{"formula": "hydrogen chloride phase III", "xc": "r2SCAN", "average volume per atom [A^3/atom]": 20, "experiment": "volume 19.77 Å³/atom (diffraction)"}